| Formula | Space group | Case | Method | Result | lab value |
|---|---|---|---|---|---|
| CuPt-ordered Ga₀.₅Al₀.₅As | R3m, No. 160 | - | M05 | calculated minimum direct energy gap 2.454 eV | - |
| magnesium cadmium mercury sulfide Mg₃Cd₂HgS₆ | P3m1, No. 156 | - | r2SCAN+rVV10 | calculated minimum direct energy gap 1.489 eV | - |
| C₆H₃Cl₃ | C2/c, No. 15 | pressure: 1 GPa | HSE06+D3 | calculated minimum direct energy gap 4.605 eV; direction-averaged hole mass mh (harmonic mean) 1.729 mₑ | - |
| Mg3S2Se | R3m | - | HSE06 | calculated minimum direct energy gap 3.830 eV; direction-averaged hole mass mh (harmonic mean) 0.683 mₑ | - |
| LuCa₃NP₂ | Immm, No. 71 | - | HSE06 | calculated minimum direct energy gap 1.533 eV | - |
| Al₂InNAs₂ | I-4m2, No. 119 | +2% isotropic strain within the (001) plane | MS2 | calculated minimum direct energy gap 0.164 eV | - |
| TaLaN₂O | Fmmm, No. 69 | -1.5% isotropic strain within the (001) plane | HSE06 | calculated minimum direct energy gap 1.691 eV; direction-averaged hole mass mh (harmonic mean) 0.318 mₑ; energy relative to the unstrained structure 8.610 meV/atom; half-trace of the in-plane stress tensor (compression negative) -7.005 GPa | unstrained TaLaN2O (alloy, Imma): band gap 2.0 eV (optical measurement) |
| scandium gallium nitride Sc₂GaN₃ | I4/mmm, No. 139 | - | HSE06 | calculated minimum direct energy gap 1.578 eV | - |